Within a Pourbaix diagram (r2SCAN, with tabulated energies of ions and oxides), CaPdP (No. 187) (pH: 7) is found to have a thermodynamic driving force for aqueous decomposition at pH 7 and a potential of 1.23 V of 4.68 eV atom⁻¹, a dissolved plus gaseous atom fraction on an O- and H-free basis (pH = 7, E = 1.23 V) of 67 % and a V(O-containing solid products)/V(parent) at pH 7, E = 1.23 V of 0.4.
Within a Pourbaix diagram (r2SCAN, with tabulated energies of ions and oxides), Y₃Pd₂Pt₄In₃ (No. 139) (pH: 7) is found to have a thermodynamic driving force for aqueous decomposition at pH 7 and a potential of 1.23 V of 3.24 eV atom⁻¹, a dissolved plus gaseous atom fraction on an O- and H-free basis (pH = 7, E = 1.23 V) of 8 % and a V(O-containing solid products)/V(parent) at pH 7, E = 1.23 V of 1.4.
La₃Lu₃Se₇S₂ (No. 11) (pH: 7) was studied in a Pourbaix diagram (r2SCAN, with tabulated energies of ions and oxides), where its thermodynamic driving force for aqueous decomposition at pH 7 and a potential of 1.23 V equals 4.14 eV atom⁻¹, its dissolved plus gaseous atom fraction on an O- and H-free basis (pH = 7, E = 1.23 V) equals 100 % and its V(O-containing solid products)/V(parent) at pH 7, E = 1.23 V equals 0.0.